Computed values

r2SCAN+rVV10 predicts that COF2 in P-42_1m, no. 113 has a mean atomic volume of 13.7 Å³/atom. r²SCAN gives Pt9In2Bi in P4/mmm, no. 123 a mean atomic volume of 16.6 Å³/atom. PET-MAD-S 1.6 (machine-learned potential) predicts that NaIrS2 in P-3m1, no. 164 has a mean atomic volume of 17.9 Å³/atom. r²SCAN gives Bi2Mo3O10(TeO3)2 in C2/c, no. 15 a mean atomic volume of 13.9 Å³/atom. EAM (force field) predicts that WNi4Al3 in I4/mmm (+1% uniaxial strain along [001]) has a mean atomic volume of 13.7 Å³/atom. r²SCAN predicts that Sr6CuZn5 in Cmmm has a mean atomic volume of 28.8 Å³/atom. When unstrained GeO2 (P42/mnm) is measured, the volume is 9.26 Å³/atom (diffraction). r²SCAN gives rutile GeO2 (+0.8% [001] uniaxial strain) a mean atomic volume of 9.4 Å³/atom. r2SCAN+rVV10 predicts that RbPt2Se3 in R-3m has a mean atomic volume of 26.2 Å³/atom.